According to r2SCAN, Hf<sub>2</sub>MoAu in P4/mmm has a B<sub>0</sub> of 160 GPa.
At the r2SCAN+rVV10 level, the HfH<sub>2</sub>(101) [I4/mmm]/Mo<sub>2</sub>B(211) [I4/mcm] interface shows an interface separation energy of 3.83 J m-2, a shortest interfacial contact distance of 1.86 Å and a Φ(film) − Φ(substrate) of -1.02 eV.
According to r2SCAN+U, a (001) slab of Fe<sub>2</sub>GeO<sub>5</sub> in P-1 (top layer 2 O, then Fe and O) has a surface energy per unit area of 0.9 J m-2.
At the r2SCAN level, MgNbOsAl in F-43m (at 600 kelvin) shows a 50% quantile of the κ<sub>L</sub>-weighted phonon frequency distribution of 80 cm-1 and a 90% quantile of the κ<sub>L</sub>-weighted phonon frequency distribution of 156 cm-1.
At the r2SCAN level, Ti2VAlC in P4/mmm shows an interband imaginary permittivity ε″ at 3 eV of 15 and an interband imaginary permittivity ε″ at 5 eV of 10.
According to HSE06 + spin-orbit coupling, electron transport in Se<sub>2</sub>S in C2 has a largest ratio of power factor to scattering time at 300 K with a thermopower of at least 100 μV/K in magnitude of 9.3 ×10¹⁰ W/(m K² s).
At the PBEsol level, NaLaSnO<sub>4</sub> in P4/nmm shows a conduction-band effective mass of 0.40 m0.
At the B3LYP level, ordered GaSn<sub>0.5</sub>Ge<sub>0.5</sub>S<sub>3</sub> in Fdd2 (r2SCAN+rVV10 optimized structure) shows a theoretical band gap of 2.5 eV.
According to PET-MAD-S 1.6 (machine-learned potential), alpha-quartz GeO2 in P3121 (+1.5% uniaxial strain along [1-100]) has a cell volume per atom of 14 A^3/atom. Experiment gives unstrained GeO2 (P3221) a volume of 13.53 Å³/atom (diffraction).
At the HSE06 level, LiBaBiS<sub>3</sub> in P2<sub>1</sub>/m shows a theoretical band gap of 2.5 eV.
According to r2SCAN, Ta5Al4 in P63/mcm has a bulk resistivity times mean free path along the axis where the product is largest of 28.7 ×10⁻¹⁶ Ω m².
According to HSE06, AsBrHg2 in Pmma, #51 has a theoretical band gap of 1.1 eV.
At the r2SCAN level, TiCo<sub>4</sub>Sn in F-43m shows a Ti atomic magnetic moment μ(Ti) of -0.74 μ_B, a Co atomic magnetic moment μ(Co) of 1.81 μ_B and a Sn atomic magnetic moment μ(Sn) of 0.05 μ_B.
At the r2SCAN level, Ba3PtZrS6 in Cc shows a cell volume per atom of 27 A^3/atom.
At the r2SCAN level, Na<sub>2</sub>Pt<sub>3</sub>O<sub>8</sub> in C2/m shows a formation energy from the elements of -0.9 eV per atom.
At the SevenNet-0 (machine-learned potential) level, FeCoPd<sub>4</sub>Ni<sub>5</sub> in Cm ((001) plane strained biaxially by +1.5%) shows an energy difference ΔE with respect to the unstrained lattice of 2.703 meV per atom and a mean biaxial stress (tension positive) of 2.028 GPa.